When C-H-Si glass (15 at.% H and 14 at.% Si, balance C, ρ = 2.812 g/cm³) is calculated with r2SCAN+rVV10 (remark: a learned potential made the glass; the glass is under strong stress), the vibrational entropy at room temperature is 0.730 k_B per atom and the phonon zero-point energy is 172 meV/atom.
When B2GaHf2Ir5 (space group P4/mbm) is calculated with r2SCAN meta-GGA, the energy above the hull (EAH) is 32 meV/atom, the cohesive energy is 7.19 eV/atom, the density of states at the Fermi energy is 0.29 per eV per atom, the Sommerfeld parameter γ from the bare DOS at E_F is 6.9 mJ/(mol K²), the ρ is 17.17 g/cm3 and the ΔH_f (incl. SOC) is -0.814 eV/atom.
When AgCaLaMg (space group F-43m) is calculated with r2SCAN meta-GGA, the energy above the hull (EAH) is 59 meV/atom, the cohesive energy is 2.81 eV/atom, the density of states at the Fermi energy is 0.64 per eV per atom, the Sommerfeld parameter γ from the bare DOS at E_F is 6.00 mJ/(mol K²) and the ρ is 4.52 g/cm3.
When the (100) surface of WCo2Pt (space group I-4m2) (3.7 Å film) is calculated with PBEsol+DMFT, the electronic specific-heat coefficient γ is 102.64 mJ/(mol K²).
We ran r2SCAN meta-GGA on AuHf4N3 (space group P63/mmc) and found that its energy above the hull (EAH) is 67 meV/atom, its cohesive energy is 6.93 eV/atom, its density of states at the Fermi energy is 0.29 per eV per atom, its Sommerfeld parameter γ from the bare DOS at E_F is 5.52 mJ/(mol K²), its ρ is 14.44 g/cm3 and its ΔH_f (incl. SOC) is -1.534 eV/atom.
We ran PBEsol+DMFT on Co6IrNi5 (space group Cmmm) and found that its electronic specific-heat coefficient γ is 230.4 mJ/(mol K²).
We ran DFT (PBEsol) on AlAu2Mg (space group Fm-3m) and found that its lowest zone-centre optic mode frequency (negative when imaginary) is 70.39 cm⁻¹, its average linear thermal expansion coefficient at room temperature is 20.52 10⁻⁶/K, its heat-capacity-weighted average of the mode Grüneisen parameters at room temperature is 2.989, its C_P(T = 300 K) is 100.48 J/(mol K) and its standard entropy at 298.15 K is 168.88 J/(mol K).
When F3Ir2O2 (space group C2/c) is calculated with r2SCAN meta-GGA, the C_V at 50 K is 18.2 J/(mol K), the C_V at 100 K is 54.6 J/(mol K), the C_V at 200 K is 105.0 J/(mol K), the C_V at 298 K is 132.3 J/(mol K), the C_V at 600 K is 161.0 J/(mol K) and the C_V at 1000 K is 169.4 J/(mol K).
When MnSiTa (space group Amm2) is calculated with r2SCAN meta-GGA, the energy above the hull (EAH) is 24 meV/atom, the cohesive energy is 5.84 eV/atom, the density of states at the Fermi energy is 0.50 per eV per atom, the Sommerfeld parameter γ from the bare DOS at E_F is 3.54 mJ/(mol K²), the ρ is 10.4 g/cm3 and the ΔH_f (incl. SOC) is -0.556 eV/atom.
When C2MgMnO6 (space group R-3) is calculated with r2SCAN+U, the phonon entropy S_ph(50 K) is 5 J/(mol K), the phonon entropy S_ph(100 K) is 30 J/(mol K), the phonon entropy S_ph(200 K) is 92 J/(mol K), the phonon entropy S_ph(298 K) is 147 J/(mol K), the phonon entropy S_ph(600 K) is 273 J/(mol K) and the phonon entropy S_ph(1000 K) is 384 J/(mol K).
We ran PBEsol+DMFT on the (11-20) ordered Hf0.5Ti1.5BiP surface (space group P3m1) (3.7 Å film) and found that its electronic specific-heat coefficient γ is 9.548 mJ/(mol K²).
When CsAgCl2 (space group P4/nmm) is calculated with r2SCAN+rVV10, the phonon entropy S_ph(50 K) is 46.0 J/(mol K), the phonon entropy S_ph(100 K) is 95.2 J/(mol K), the phonon entropy S_ph(200 K) is 156.8 J/(mol K), the phonon entropy S_ph(298 K) is 195.2 J/(mol K), the phonon entropy S_ph(600 K) is 264.0 J/(mol K) and the phonon entropy S_ph(1000 K) is 314.8 J/(mol K).
We ran r2SCAN meta-GGA on Hf2Se3 (space group R-3) and found that its energy above the hull (EAH) is 33 meV/atom, its cohesive energy is 5.49 eV/atom, its density of states at the Fermi energy is 0.35 per eV per atom, its Sommerfeld parameter γ from the bare DOS at E_F is 4.10 mJ/(mol K²), its ρ is 8.60 g/cm3 and its ΔH_f (incl. SOC) is -1.429 eV/atom.
We ran r2SCAN+rVV10 on AgEuGdTe3 (space group P21/m) and found that its energy above the hull (EAH) is 0.0 meV/atom, its cohesive energy is 4.28 eV/atom, its density of states at the Fermi energy is 0.15 per eV per atom, its Sommerfeld parameter γ from the bare DOS at E_F is 2.10 mJ/(mol K²), its ρ is 7.18 g/cm3 and its ΔH_f (incl. SOC) is -1.382 eV/atom.
When Y3Pd2Al9 (space group Immm) is calculated with r2SCAN meta-GGA, the energy above the hull (EAH) is 26 meV/atom, the cohesive energy is 4.44 eV/atom, the density of states at the Fermi energy is 0.31 per eV per atom, the Sommerfeld parameter γ from the bare DOS at E_F is 10.2 mJ/(mol K²) and the ρ is 4.60 g/cm3.
We ran r2SCAN meta-GGA on CoLaSrY2 (space group P4/mmm) and found that its energy above the hull (EAH) is 91 meV/atom, its cohesive energy is 3.70 eV/atom, its density of states at the Fermi energy is 0.81 per eV per atom, its Sommerfeld parameter γ from the bare DOS at E_F is 9.55 mJ/(mol K²) and its ρ is 4.61 g/cm3.
When glassy Zr0.67Co0.33 is calculated with r2SCAN meta-GGA (remark: a learned potential made the glass), the vibrational entropy at room temperature is 4.52 k_B per atom and the phonon zero-point energy is 26.2 meV/atom.
We ran PBEsol+DMFT on Co2Sn3 (space group P-3m1) and found that its electronic specific-heat coefficient γ is 7.530 mJ/(mol K²).
We ran r2SCAN meta-GGA on Cu4Y11Zn9 (space group Cmmm) and found that its energy above the hull (EAH) is 36 meV/atom, its cohesive energy is 3.41 eV/atom, its density of states at the Fermi energy is 0.69 per eV per atom, its Sommerfeld parameter γ from the bare DOS at E_F is 39.4 mJ/(mol K²) and its ρ is 5.86 g/cm3.
When HfSiO4 (I41/amd) is measured, the linear thermal expansion coefficient is 3.6 10⁻⁶/K (298 to 1573 K, XRD). When zircon-type hafnium orthosilicate (HfSiO4) is calculated with first-order quasi-harmonic phonons in HSE06 (with r2SCAN's k-mesh correction), the average linear thermal expansion coefficient at room temperature (HSE06) is 2.9 10⁻⁶/K, the average linear CTE (300–1000 K, HSE06) is 3.9 10⁻⁶/K, the average Grüneisen parameter at room temperature (HSE06) is 0.76, the isochoric temperature derivative of pressure at room temperature from the HSE06 hybrid functional is 1.94 MPa/K, the K_R (300 K, HSE06) is 224.8 GPa and the constant-pressure heat capacity C_p at room temperature (HSE06) is 99.6 J/(mol K).
We ran PBEsol+DMFT on GeNiTa (space group P4/nmm) and found that its electronic specific-heat coefficient γ is 6.303 mJ/(mol K²).
When Mn3Ni12Cu (space group P4/mmm) is calculated with r2SCAN meta-GGA, the energy above the hull (EAH) is 17 meV/atom, the cohesive energy is 4.47 eV/atom, the density of states at the Fermi energy is 0.63 per eV per atom, the Sommerfeld parameter γ from the bare DOS at E_F is 23.8 mJ/(mol K²) and the ρ is 8.77 g/cm3.
We ran r2SCAN meta-GGA on Au2InLu2 (space group P4/mbm) and found that its energy above the hull (EAH) is 0.0 meV/atom, its cohesive energy is 4.45 eV/atom, its density of states at the Fermi energy is 0.47 per eV per atom, its Sommerfeld parameter γ from the bare DOS at E_F is 5.55 mJ/(mol K²), its ρ is 12.9 g/cm3 and its ΔH_f (incl. SOC) is -0.893 eV/atom.
Experimentally, RuTa (L1_0, P4/mmm) has a density of 14.83 g/cm³. We ran r2SCAN meta-GGA on RuTa (space group Pmma) and found that its energy above the hull (EAH) is 27 meV/atom, its cohesive energy is 7.53 eV/atom, its density of states at the Fermi energy is 0.45 per eV per atom, its Sommerfeld parameter γ from the bare DOS at E_F is 2.12 mJ/(mol K²), its ρ is 14.88 g/cm3 and its ΔH_f (incl. SOC) is -0.411 eV/atom.